Computed values

At the r2SCAN level, Sr3Au4Zn2In2 (space group P-3m1) shows a first-neighbor distance r(Au–Zn) of 2.66 Å, a first-neighbor distance r(Au–In) of 2.76 Å and a first-neighbor distance r(Sr–Au) of 3.22 Å.
According to r²SCAN+rVV10, SrC₄O₄·3H₂O (space group P1̄) has a first-neighbor distance r(H–O) of 0.98 Å, a first-neighbor distance r(C–O) of 1.25 Å and a first-neighbor distance r(Sr–O) of 2.51 Å.
At the r2SCAN level, BaNi₁₂B₆ (space group R3̄m) shows a product of resistivity and electron mean free path along the least favourable axis of 18.2 ×10⁻¹⁶ Ω m².
According to r2SCAN, SrTiO₃ (space group P2₁/m) (remark: without LO-TO splitting) has a highest optical phonon frequency at Γ of 842 cm^-1. In experiments on SrTiO3 (cubic perovskite, Pm-3m), the highest zone-centre phonon is 546 cm⁻¹ (earlier experimental reports).
At the r2SCAN level, MgZn₂Se₃ (space group Cc) (T = 300 K) shows a median heat-carrier MFP of 160 nm, a median heat-carrier speed of 2.2 km s⁻¹ and a median phonon scattering time for heat-carrying modes of 60 ps.
According to HSE06, La₂MgScNi₄Ga₄ (space group C2/m) has an electronic DOS in a window of about ±0.4 eV centered on the Fermi energy of 0.600 states/eV per atom.
According to HSE06, Sb at the Mo position in MoP (space group P3m1) (1 of 18 replaced) (remark: doubtful: it includes the strain energy of another functional's geometry) has an energy of substitution of 5.81 eV.
At the HSE06 level, Al on Si's site next to F on O's site in Si2N2O (space group Cmc21) shows a spin magnetic moment in the 0 charge state of 0 μB and a spin magnetic moment in the -2 charge state of 0 μB.
According to r2SCAN, PdSnAs (space group P2₁/c) has a σ_abs/V for a small spherical nanoparticle in water at λ = 400–700 nm of 10 μm²/μm³ and a σ_abs/V for a small spherical nanoparticle in water at λ = 700–1350 nm of 4.0 μm²/μm³.
According to r²SCAN+rVV10, NbNi₄ (space group I4/m) has an electronic DOS in a window of about ±0.2 eV centered on the Fermi energy of 1.137 states/eV per atom, an orientationally averaged unscreened plasma frequency of 2.894 eV, an in-plane Drude plasma frequency of 2.993 eV, a c-axis Drude plasma frequency of 2.683 eV, a mean ρ_0 × λ over crystal directions of 12.84 10⁻¹⁶ Ω m² and a resistivity–mean free path product in the basal plane of 12.97 10⁻¹⁶ Ω m².
According to r2SCAN, VRe (space group Pm3̄m) has a mean atomic volume of 13.8 Å^3/atom.
According to r²SCAN+rVV10, ordered Hf₀.₅Ti₀.₅S₃ (space group Pm) (T = 600 K) has a lattice contribution to the thermal conductivity of 3.7 W/(m·K), a monoisotopic lattice thermal conductivity of 3.7 W/(m·K), a κ_lat (grain size 100 nm) of 2.7 W/(m·K), a phononic thermal diffusivity of 1.8 mm²/s, an isochoric heat capacity per unit volume of 2.05 MJ/(m³ K) and a heat-capacity-weighted anharmonic linewidth (% of frequency) of 5.9.
At the HSE06 level, ordered Rh₅Sn₀.₅Ge₂.₅ (space group Pm) (biaxially strained by +3% in the (001) plane, cell otherwise fixed) shows a theoretical band gap E_g of 0.00 eV.
According to r2SCAN, PuPt₄Au (space group F4̄3m) has a gold 5d occupation number per atom of 9.7 and a centroid of the occupied Au 5d PDOS (E_F = 0) of -3.86 eV.
According to r2SCAN, LiErS₂ (space group R3̄m) has a maximum polar-mode LO frequency ω_LO of 365 cm^-1.
According to r²SCAN+rVV10, MgSe (space group P4/nmm) has a net magnetization of 0.00 Bohr magnetons per atom.
According to HSE06, MoCuAsS (space group R3m) has a theoretical smallest direct gap of 1.69 eV.
According to r2SCAN, FrLiF₂ (space group C2/c) has an energy above the convex hull of 0.0 meV/atom, a calculated density of 5.93 g/cc and a formation energy with SOC of -2.970 eV per atom.
At the r2SCAN level, alpha-CaSiO₃ (space group C2/c) shows a formation energy from the elements of -3.26 eV per atom. In experiments on CaSiO3 (triclinic, P-1), the formation enthalpy is -1635 kJ/mol.
At the r²SCAN+U level, ordered K₁.₅Na₀.₅FeO₄ (space group P3̄m1) shows a formation energy from the elements of -1.39 eV per atom.
At the optB88-vdW level, full-Heusler Ni2HfSn (space group Fm-3m) shows a unit-cell parameter a of 6.271 Å. As measured, it has a = 6.237 Å (AlCu2Mn type, powder).
At the r2SCAN level, La₃Mg₂Zn₉ (space group Immm) shows a La 5d partial density of states at the Fermi level per eV per La atom of 1.37, a La 4f partial density of states at the Fermi level per eV per La atom of 0.12 and a Zn 3d partial density of states at the Fermi level per eV per Zn atom of 0.010.
At the r²SCAN+rVV10 level, La₃CSb (space group P6₃/mmc) shows a centroid of the occupied Sb 5s PDOS (E_F = 0) of -9.36 eV, an antimony 5p occupation number per atom of 3.7 and a centroid of the occupied Sb 5p PDOS (E_F = 0) of -2.65 eV.
At the PBEsol level, PbSn₂ZnS₄ (space group P2/m) shows a mean atomic volume of 22.2 Å^3/atom.
According to PBEsol, Zr at the Mn position (next to 4 Co and 4 Mn) in Mn₂CoAl (space group F4̄3m) (1 of 16 replaced) (remark: doubtful) has a theoretical electronic gap between occupied and empty levels of 0.000 eV.
At the r2SCAN level, Ba3Ge6O9N4 (space group P3) (remark: signs depend on the cell's orientation) shows a piezoelectric charge coefficient d11 of 0.4 pC/N, a piezoelectric charge coefficient d14 of 1.7 pC/N, a piezoelectric charge coefficient d15 of 6.5 pC/N, a piezoelectric charge coefficient d22 of 0.6 pC/N, a piezoelectric charge coefficient d31 of 1.8 pC/N and a piezoelectric charge coefficient d33 of -4.0 pC/N.
According to r2SCAN, BaNd₂Mo₄O₁₆ (space group C2/c) has a bulk modulus divided by modulus of rigidity of 1.82, a P-wave velocity V_P of 4.11 km s⁻¹, a shear-wave speed c_s of 2.32 km s⁻¹, an average sound velocity of 2.58 km s⁻¹, a Debye temperature θ_D of 315 K and a glass limit of κ_lat of 0.82 W/(m·K).
At the r²SCAN + spin-orbit coupling level, negative charge carriers (e⁻) in LiAlGe (space group F4̄3m) (remark: The undoped crystal's own electrons and holes change the coefficient by 10 μV/K or more up to 10¹⁸ per cm³ at 300 K, up to 10¹⁹ at 600 K and up to 10²⁰ at 900 K, and the second set's often at heavier doping and lower temperature too. Those values, of which some even have their sign reversed, hang on the gap, and on giving electrons and holes the same relaxation time. r2SCAN usually makes a gap too narrow. HSE06 gives these bands a gap of 0.35 eV) shows a Seebeck coefficient α for a doping density of 1e+18/cm³ at 300 K of -412 uV/K, a Seebeck coefficient α for a doping density of 1e+19/cm³ at 300 K of -238 uV/K, a Seebeck coefficient α for a doping density of 1e+20/cm³ at 300 K of -83 uV/K and a Seebeck coefficient α for a doping density of 1e+21/cm³ at 300 K of -22 uV/K.
At the r2SCAN level, LaY₂Cu (space group P4mm) shows an electric field gradient V_zz at La of -8.40 ×10²¹ V/m², an asymmetry parameter η of the La EFG tensor of 0.00, a La quadrupolar coupling magnitude of 41.8 MHz, a La NQR frequency ν_NQR (highest line) of 8.96 MHz, an electric field gradient V_zz at Cu of -1.18 ×10²¹ V/m² and an asymmetry parameter η of the Cu EFG tensor of 0.00.
At the r2SCAN level, Pd₂Ag₅Ga (space group Pbam) shows an unscreened intraband plasma energy of 5.08 eV, an unscreened plasma energy (minimum over polarisation directions) of 4.50 eV, a Q_LSP (−ε′/ε″) at 633 nm of 1.5, a solar absorptance of an opaque sample of 27 %, a light transmittance τ_v of a 10 nm layer of 41 % and a width of the hyperbolic region of 0.00 eV.
According to r2SCAN, VNiAs (space group Pnma) has a shear modulus of elasticity of 77.2 GPa, a Young's modulus E of 198 GPa, a transverse contraction ratio of 0.28, a calculated density of 7.72 g/cc, a hydrostatic bulk modulus of 153 GPa and an A^U of 0.12.
At the r²SCAN+rVV10 level, AgBi2F12 (space group P-1) shows a compression modulus of 24 GPa.